Calculated properties

Cd2PCl (I-42d) / r²SCAN+rVV10 / V/N 27 Å³/atom
BaZn intermetallic (Pm-3m) / PET-OMat-S (machine-learned potential) / V/N 35 Å³/atom
rubidium copper sulfide RbCu5S3 (Aem2), nonmagnetic calculation / DFT (r2SCAN) / V/N 17 Å³/atom
ordered Ba0.5Sr0.5 (Pm-3m) / DFT-LDA / V/N 51 Å³/atom
AgRh(CO3)2 (R-3c) / r²SCAN+D4 / V/N 11 Å³/atom
TiVC2 (P4/mmm) / DFT (PBE) / V/N 10 Å³/atom
Ni3Ga4Al3 intermetallic (Im-3m) / DFT (r2SCAN) / V/N 14 Å³/atom
potassium lutetium fluoride KLuF4 (Pmma) / DFT (r2SCAN) / V/N 17 Å³/atom
β-K2CO3 / DFT (PBE) / V/N 17 Å³/atom [experiment: K2CO3 (P21/c): volume = 15.66 Å³/atom (diffraction)]
Al3PAs2 (I-4m2) / DFT (PBE) / V/N 23 Å³/atom
Ca2LaHF6 (I4/mmm) / DFT (r2SCAN) / V/N 13 Å³/atom
ZnSiN2 (R-3m), +1.5% uniaxial strain along [1-100] / DFT (PBEsol) / V/N 9 Å³/atom
ScMnGa intermetallic (P4/nmm) / DFT (r2SCAN) / V/N 18 Å³/atom
AlSb (F-43m), -1.5% uniaxial strain along [110] / PBE+D3 / V/N 30 Å³/atom [experiment: unstrained AlSb (F-43m): volume = 28.86 Å³/atom (diffraction)]
W4SSe7 (P3m1) / PBE+D3(BJ) / V/N 19 Å³/atom
zirconium ruthenium telluride Zr6RuTe2 (P-62m) / DFT (r2SCAN) / V/N 22 Å³/atom
zinc oxide ZnO, -1% uniaxial deformation along [0001] / Tersoff (force field) / V/N 12 Å³/atom [experiment: unstrained ZnO (P63mc): volume = 11.90 Å³/atom (293 K, diffraction)]
Ag3AuSe2 (I4132) / r²SCAN+rVV10 / V/N 20 Å³/atom [experiment: volume = 20.62 Å³/atom (diffraction)]
Ba4N2Se (Cmcm) / DFT (r2SCAN) / V/N 29 Å³/atom
cesium titanium molybdenum nitride Cs2TiMoN4 (F-43m) / DFT (PBE) / V/N 21 Å³/atom
NaBi3O4Cl2 (Amm2) / r²SCANh / V/N 18 Å³/atom
zinc-blende CdSe (F-43m), at 3 GPa / PET-OMat-S (machine-learned potential) / V/N 28 Å³/atom [experiment: CdSe (P63mc) at ambient pressure: volume = 28.05 Å³/atom (diffraction)]
Al / DFT (r2SCAN) / V/N 16 Å³/atom [experiment: volume = 16.41 Å³/atom (diffraction)]
NbRu2Al intermetallic (Fm-3m) / DFT-LDA / V/N 14 Å³/atom [experiment: volume = 14.43 Å³/atom (diffraction)]